We ran r2SCAN+rVV10 on PbTe3 (P4/nmm) and found that its modulus of rigidity (G) is 10.8 GPa, its modulus of elasticity is 30.0 GPa, its Poisson's ratio (μ) is 0.40, its density is 7.45 g/cc, its K is 48.1 GPa and its universal elastic anisotropy index is 10.
We ran r2SCAN+U and HSE06 on AlIn2FeO6 (R3) and found that its largest longitudinal piezoelectric stress constant is 2.18 C m⁻², its longitudinal piezoelectric d constant maximised over direction is 9.0 pC/N, its largest shear piezoelectric strain coefficient is 7.7 pC/N, its hydrostatic piezoelectric strain coefficient (magnitude) is 8.0 pC/N, its maximum longitudinal piezoelectric voltage coefficient g_33* is 51.6 mV m/N and its maximum piezoelectric coupling k² for the thickness mode is 10.7 %.
We ran DFT-PBEsol on AlLiCs2Cl6 (Fm-3m) and found that its Hill-averaged Poisson ratio is 0.280, its isotropic aggregate V_P is 3.528 km/s, its shear sound speed (polycrystalline) is 1.950 km/s and its Debye temperature Θ_D from the average sound velocity is 221.8 K.
When hexagonal ruthenium(0001) deposited on monoclinic ditellurium pentoxide (001) is calculated with r2SCAN+rVV10, the shortest interatomic distance across the interface is 2.03 angstrom and the interface dipole barrier is -0.786 eV.
As measured, Nb2K3AsSe11 (Cc) has a volume of 27.76 Å³/atom (diffraction). We ran LAK on Nb2K3AsSe11 (Cc) and found that its atomic volume is 30 Å³ per atom.
We ran r2SCAN+U on nickel pyrovanadate (C2/m) and found that its phonon cutoff frequency is 1020 1/cm, its highest zone-centre LO frequency is 1020 1/cm, its ⟨ω_ph⟩ is 379 1/cm, its first-moment Debye temperature is 728 K, its largest phonon DOS gap is 121 1/cm and its zero-point energy is 70.6 meV atom⁻¹.
When the β-(AlxGa1−x)2O3 (x = 0.375)/β-AlGaO3 heterojunction on a (010) β-Ga2O3 substrate is calculated with a dielectric-dependent hybrid with spin–orbit coupling, the CBM of β-AlGaO3 relative to β-Al0.75Ga1.25O3 is 0.318 eV, the calculated E_g(β-Al0.75Ga1.25O3) is 5.781 eV and the calculated E_g(β-AlGaO3) is 6.116 eV.
We ran DFT-r2SCAN on Fr2KAm2Si4O14 (Cmmm) and found that its mean Fr Bader volume is 38.4 Å3, its mean K Bader volume is 17.8 Å3, its mean Am Bader volume is 15.3 Å3, its mean Si Bader volume is 2.8 Å3 and its mean O Bader volume is 16.8 Å3.
We ran DFT-r2SCAN on In4CaSrO8 (R3m) (absolute temperature 300 K) and found that its median phonon MFP for thermal transport is 68 nm, its median v_g (heat carriers) is 2.5 km/s and its median lifetime of heat-carrying phonons is 22 ps.
When cubic zirconium nitride (100) deposited on hexagonal ruthenium(0001) is calculated with r2SCAN+rVV10, the work of interfacial separation is 3.09 J/m², the shortest interatomic distance across the interface is 2.29 angstrom and the ΔΦ (ZrN relative to Ru) is -2.96 eV.
When a tetragonal CdZnTe2(001) [zincblende (100)]/tetragonal cadmium tin arsenide (100) junction, fit 3 is calculated with r2SCAN+rVV10 with HSE06 band edges (remark: not checked against measurements), the VBM of CdZnTe2 relative to CdSnAs2 is 0.01 eV and the CBM of CdZnTe2 relative to CdSnAs2 is 1.35 eV.
We ran RPA+ on HSE06's orbitals on Ge migration by the interstitial mechanism in SiC (3C, charge +4) (remark: this method missed its lab check) and found that its three-dimensional diffusion barrier is 4.05 eV.
We ran DFT-r2SCAN on LiMgPdSn-type CoFeVSi and found that its imaginary dielectric function ε_2 (interband only) at 0.5 eV is 1.0, its imaginary dielectric function ε_2 (interband only) at 0.75 eV is 34, its imaginary dielectric function ε_2 (interband only) at 1 eV is 25, its imaginary dielectric function ε_2 (interband only) at 1.25 eV is 16, its imaginary dielectric function ε_2 (interband only) at 1.5 eV is 15 and its imaginary dielectric function ε_2 (interband only) at 2 eV is 31.
When amorphous Al22.4Si7.5Lu5.9Ba3.5O60.8 is calculated with r2SCAN+rVV10 (remark: a learned potential made the glass), the density is 4.200 g/cc, the modulus of elasticity is 102.754 GPa, the avg. CN of cations is 4.897, the avg. bond length is 2.018 angstrom and the per-atom formation energy is -3.271 eV atom⁻¹.
When Si2BAs (I-42d) is calculated with HSE06 with spin–orbit coupling, the Seebeck tensor component S_aa at room temperature without doping is -359 uV/K, the Seebeck tensor component S_aa at 600 K without doping is -184 uV/K, the Seebeck tensor component S_aa at 900 K without doping is -116 uV/K, the Seebeck tensor component S_cc at room temperature without doping is 941 uV/K, the Seebeck tensor component S_cc at 600 K without doping is 554 uV/K and the Seebeck tensor component S_cc at 900 K without doping is 430 uV/K.
When C13H6CrO5 (P-1) is calculated with r2SCAN+rVV10 shifted to the HSE06 gap, the calculated E_onset − E_g is 0.06 eV, the direct absorption onset at α = 10 μm⁻¹ is 2.16 eV and the photovoltaic efficiency limit of a 0.5 μm film from direct optical transitions is 13.9 %.